According to r2SCAN, a neutral vacant lutetium site in lutetium zirconium oxide Lu$_{2}$ZrO$_{5}$ [C2/c] has a change in net spin moment caused by a single vacancy of 1 μ_B.
At the r2SCAN level, the silver chromium tantalum sulfide Ag$_{2}$Cr$_{3}$TaS$_{8}$ [R-3m] shows a rate of change of the band gap with pressure of -15.4 meV/GPa, a calculated volumetric deformation potential of the energy gap of 1.33 eV, a calculated direct band gap deformation potential ∂E$_{g}$,dir/∂ln V of 1.33 eV, a d ln M/d ln V of 0.44 and a bulk modulus under hydrostatic loading of 86.1 GPa.
At the r2SCAN level, lithium niobite (LiNbO$_{2}$) [P6$_{3}$/mmc] (elements: metals) shows a formation energy of the most stable exchange antisite pair of 4.99 eV.
At the r²SCAN+U shifted to the HSE06 gap level, Na$_{2}$Cr(AsO$_{4}$)(CO$_{3}$) [P2$_{1}$/m] shows a threshold energy for direct absorption of 1 per micrometer of 5.39 eV, a calculated offset of the absorption onset above the band gap of 0.35 eV, a threshold energy for direct absorption of 10 per micrometer of 6.03 eV, an absorption coefficient at 589 nm from direct transitions of 0.00 per μm and an ideal solar conversion efficiency of a 0.5 micron thick PV cell without phonon-assisted absorption of 0.0 %.
At the r²SCAN+rVV10 level, amorphous Zn61Ga26W13 oxide (remark: a learned potential made the glass) shows a phonon heat capacity C$_{v}$(500 K) in the harmonic approximation of 0.513 J g⁻¹ K⁻¹ and a phonon heat capacity C$_{v}$(600 K) in the harmonic approximation of 0.529 J g⁻¹ K⁻¹.
According to r²SCAN + SOC, holes in monoclinic InSe [C2/m] has a peak τ-scaled power factor σS²/τ at 300 K of 9.0 ×10¹⁰ W/(m K² s), a peak τ-scaled power factor σS²/τ at 600 K of 26 ×10¹⁰ W/(m K² s) and a peak τ-scaled power factor σS²/τ at 900 K of 44 ×10¹⁰ W/(m K² s).
According to r2SCAN, Ca$_{2}$NiZn$_{7}$ intermetallic [P-4m2] has an avg. Bader charge (Ca) of 1.39 e, an avg. Bader charge (Ni) of -0.46 e and an avg. Bader charge (Zn) of -0.33 e.
At the r²SCAN+rVV10 level, Tl2ReTcSe4 [R-3] shows a magnetization M of 0.00 μB per atom.
According to HSE06, the cobalt chromium sulfide Co$_{2}$CrS$_{4}$ [P-42m] (remark: doubtful) has a calculated electronic band gap of 0.60 eV.
At the r2SCAN level, low-temperature Ru$_{2}$Ge$_{3}$ shows an atomic volume of 15.2 A^3/atom. As measured, it has a volume of 14.68 Å³/atom (diffraction).
According to r²SCAN+rVV10 with HSE06 band edges, the cubic AlAs(110)/hexagonal K$_{3}$P(10-10) interface has an E$_{v}$(film) - E$_{v}$(substrate) of -0.81 eV and an E$_{c}$(film) - E$_{c}$(substrate) of 0.30 eV.
According to r²SCAN + SOC, the potassium thallium gallium iodide K$_{2}$TlGaI$_{4}$ [P2/m] has a valence-band spin-splitting energy of 0.00 meV, an α (VB spin splitting) of 0.00 eV Å, a spin-orbit-induced spin splitting in the conduction band of 0.00 meV and a coefficient α of the linear-in-k spin splitting in the conduction band of 0.00 eV Å.
At the r2SCAN level, NiPt8Al2 [C2/m] shows a magnitude of m$_{s}$(Ni) with SOC of 0.84 μ_B and a total spin moment (SOC included) of 1.05 μB per formula unit.
According to r2SCAN, Ag$_{2}$VPO$_{6}$ [C2/m] (+2% biaxial strain in the (010) plane, other dimensions held) has a ⟨ε$_{∞}$⟩ of 4.426 and a directionally averaged long-wavelength refractive index of 2.104.
At the r²SCAN with HSE06 band edges level, a PtBi$_{2}$/SiGe(110) Schottky junction (remark: this method failed its lab check) shows an n-type Schottky barrier height of 0.86 eV and a p-type Schottky barrier height of 0.18 eV.
At the r2SCAN level, Cs$_{2}$Al$_{2}$GeSi [P4mm] shows an atomic volume of 29.5 A^3/atom.
At the r²SCAN+U level, the sodium copper gallium oxide Na$_{2}$CuGaO$_{4}$ [P2/m] shows an atomic volume of 10.7 A^3/atom.
According to optB88-vdW, In$_{2}$AlGaAs$_{2}$Sb$_{2}$ [Pm] has a lowest zone-centre optic mode frequency (negative when imaginary) of 36.01 cm^-1.
At the r²SCAN+rVV10 with HSE06 band edges level, a fluorine-for-tellurium substitution in cesium thulium zinc telluride CsTmZnTe$_{3}$ [Cmcm] (site 8f at 0 0.38 0.55) shows a zero-phonon line for hole capture in charge state -1 of 1.21 eV, a lattice relaxation energy for hole capture by the -1 charge state of 0.78 eV, an average phonon energy for hole capture in charge state -1 of 17 meV, a Huang–Rhys factor S (lower bound, hole capture, q = -1) of 45.9 and a classical NMP hole-capture barrier (initial charge state -1) of 0.06 eV.
According to r2SCAN, LaCo$_{2}$Al intermetallic [P6$_{3}$/mmc] has an avg. Bader charge (La) of 1.32 e, an avg. Bader charge (Co) of -1.33 e and an avg. Bader charge (Al) of 1.33 e.
At the r²SCAN+rVV10 level, ZrSi2-type HfGe$_{2}$(010) grown on rhombohedral InF$_{3}$(10-14), coincidence cell 2 (remark: this method failed a lab check: work of separation) shows an interface separation energy of 2.01 J m⁻².
According to r2SCAN, the calcium cobalt platinum silicide Ca$_{2}$CoPt$_{3}$Si$_{4}$ [P-4m2] has an unscreened plasma frequency of 3.46 eV, a Fermi-surface rms average of v$_{F}$ of 4.44 ×10⁵ m/s, a resistivity–mean free path product (ρλ) of 19.1 ×10⁻¹⁶ Ω m², a minimum plasma frequency of 2.19 eV, a largest principal plasma frequency of 3.95 eV and a ρλ product along the best axis of 14.9 ×10⁻¹⁶ Ω m².
At the HSE06 level, C$_{8}$H$_{14}$O$_{10}$S$_{2}$ [P2$_{1}$] shows a calculated electronic band gap of 6.26 eV.
At the r2SCAN level, YbPb intermetallic [P4/mmm] shows an electric field gradient V$_{zz}$ at Pb of -46.3 ×10²¹ V/m² and an asymmetry parameter η of the Pb EFG tensor of 0.00.
According to r2SCAN, CuAs [P63/mmc] has an electric field gradient V$_{zz}$ at Cu of -1.31 ×10²¹ V/m², an asymmetry parameter η of the Cu EFG tensor of 0.00, an unsigned quadrupole coupling constant (QCC) of Cu of 6.97 MHz, a highest pure quadrupole resonance frequency of copper of 3.49 MHz, an electric field gradient V$_{zz}$ at As of 6.03 ×10²¹ V/m² and an asymmetry parameter η of the As EFG tensor of 0.00.
According to r2SCAN, Sc$_{4}$Pt$_{3}$In intermetallic [P4/mmm] has a calculated electronic band gap of 0.00 eV.
According to r²SCAN+rVV10, the bismuth indium tin selenide BiInSn$_{2}$Se$_{5}$ [Cmc2$_{1}$] has an unsigned quadrupole coupling constant (QCC) of In of 122 MHz and a highest pure quadrupole resonance frequency of indium of 18.9 MHz.
According to r2SCAN, the magnesium molybdenum oxide MgMo$_{2}$O$_{4}$ [Fd-3m] (at 3 GPa) has a lowest zone-centre optic mode frequency (negative when imaginary) of -539.9 cm^-1.
According to r²SCAN+rVV10, the cadmium bismuth antimonide CdBiSb [P1] has an elastic modulus c$_{46}$ of 1.1 GPa.
At the r²SCAN+rVV10 level, La$_{4}$GePSe$_{2}$ [P2/m] shows a real permittivity ε′ at 633 nm of 5.2 and an absorptive part ε$_{2}$ of the complex permittivity for 633 nm light of 5.8.
At the r2SCAN level, Ba$_{2}$Li$_{6}$In intermetallic [P-3m1] (remark: doubtful: the k-mesh, or the interpolation on it, may be too coarse) shows a nearest-neighbor distance averaged over all atoms of 3.141 Å and a shortest Li–X distance (X in the first shell) of 3.012 Å.
According to r²SCAN+U shifted to the HSE06 gap, the strontium lanthanum manganese oxide Sr$_{4}$LaMn$_{5}$O$_{13}$ [Pm] has a refractive index n along [010] at λ = 589 nm of 2.27, a refractive index (589 nm, 26° from c) of 2.33 and a refractive index for 589 nm light polarised at an angle of 25° to the a-axis of 2.41.